CeAgCd2 (space group Pm-3m, no. 221) by r2SCAN → magnetic moment per atom 0.41 μB/atom
Ba4SnTe5 (space group I4/mmm, no. 139) by r²SCAN+rVV10 → E_above_hull 48 meV per atom, atomisation energy per atom 4.19 eV/atom, mass density 5.27 g/cm³, ΔH_f (incl. SOC) -1.692 eV/atom
PbZrO4 (space group P2/c, no. 13) by r²SCANh → calculated smallest direct gap 3.38 eV, mass density 7.73 g/cm³, energy relative to competing phases 34 meV per atom
YNiRu2Ga4 (space group R-3m, no. 166) by r2SCAN → elastic shear modulus 56.1 GPa, Young's modulus E 147 GPa, Poisson's ratio ν 0.31, mass density 8.23 g/cm³, B 125 GPa, A^U 1.5
Cr4Rh3Ir2 (space group C2/m, no. 12) by r2SCAN → occupation n_3d per Cr atom 4.9, occupied Cr 3d band centre relative to E_F -2.03 eV, occupation n_4d per Rh atom 8.2, occupied Rh 4d band centre relative to E_F -2.97 eV, occupation n_5d per Ir atom 7.9, occupied Ir 5d band centre relative to E_F -3.25 eV
Zr2CuSb3 (space group P-4m2, no. 115) by r²SCAN+rVV10 → magnetic moment per atom 0.00 μB/atom
Fe3Co (space group P4/mmm, no. 123) by r2SCAN → width of the hyperbolic frequency range 0.00 eV, absorptive part ε_2 of the interband dielectric function averaged from 800 to 2500 nm 25
SrTiO3 (space group P4mm, no. 99), (1 0 0) surface, terminated by half a plane of TiO2 over SrO by r2SCAN → outward displacement of the outermost Ti atoms relative to the slab centre -0.11 angstrom
Y2CuP2O (space group C2/m), at 300 K by r2SCAN → phonon thermal conductivity along the a axis 3.2 W/mK, phonon thermal conductivity along b 4.6 W/mK, κ_L,c 2.9 W/mK
Hf3VFe4 (space group P4/mmm, no. 123) by r2SCAN → μ_0M 0.22 T, Fermi-level spin polarization 25 %
KBOF2 (space group P21/c, no. 14), missing F atom (VF), Wyckoff position 4e at (0.49, 0.65, 0.07) by r²SCAN with HSE06 band edges (remark: further charges may be stable) → N_unpaired (q = +1) 0.00, N_unpaired (q = 0) 1, N_unpaired (q = -1) 0.00
ScIn3GaN5 (space group R3m, no. 160), (0001) in-plane biaxial strain of -2.25%, no out-of-plane cell relaxation by HISS → calculated energy band gap 2.33 eV
Sr2GeTe2F2 (space group P-4m2, no. 115) by HSE06 → mean atomic volume 26.3 A^3/atom
B31 NiSi by r2SCAN → mean atomic volume 11.9 A^3/atom; vs measured: volume 12.15 Å³/atom (diffraction)
BaSrAs3 (space group Cmmm, no. 65) by r²SCAN+rVV10 → interband ε_2 at 3 eV 11, interband ε_2 at 5 eV 7.3
Ca2Rh3PdGe4 (space group P-4m2, no. 115) by r2SCAN → V_zz(Ca) 1.09 ×10²¹ V/m², Ca quadrupolar asymmetry parameter η_Q 0.21, absolute value of the nuclear quadrupole coupling constant of calcium 1.07 MHz, frequency of the uppermost Ca NQR line 0.229 MHz, V_zz(Pd) 4.65 ×10²¹ V/m², Pd quadrupolar asymmetry parameter η_Q 0.00
Zr2(AsO4)2(SO4) (space group Cc, no. 9) by r2SCAN → energy separation ΔE to the next valence band 0.02 eV
DyCo4B (space group P6/mmm, no. 191) by r2SCAN → plasma energy 3.27 eV, Fermi-surface rms average of v_F 3.03 ×10⁵ m/s, bulk resistivity × electron mean free path 16.5 ×10⁻¹⁶ Ω m², lowest Drude plasma frequency 2.84 eV, largest principal plasma frequency 4.00 eV, ρλ product along the best axis 14.6 ×10⁻¹⁶ Ω m²
In3Sn (space group C2/m) by r2SCAN → mean atomic volume 26.6 A^3/atom
Zr4AgAuN2 (space group Amm2, no. 38) by r2SCAN → mean atomic volume 16.1 A^3/atom
ScAlO3 (space group R32, no. 155) by optB88-vdW → calculated direct band gap 4.508 eV
Cd4Te3S (space group Pmm2) by HSE06 with spin–orbit coupling → intrinsic thermopower at 600 K with a scattering rate proportional to the density of states -962 μV/K, intrinsic thermopower at 900 K with a scattering rate proportional to the density of states -649 μV/K
LaAg10Al2 (space group Fmmm, no. 69) by r2SCAN → mean atomic volume 18.6 A^3/atom
YMgScS4 (space group Imma, no. 74), mobile holes (h⁺) by r²SCAN with spin–orbit coupling → S (300 K, doping 1e+18 cm⁻³) 571 μV/K, S (300 K, doping 1e+19 cm⁻³) 376 μV/K, S (300 K, doping 1e+20 cm⁻³) 198 μV/K, S (300 K, doping 1e+21 cm⁻³) 80 μV/K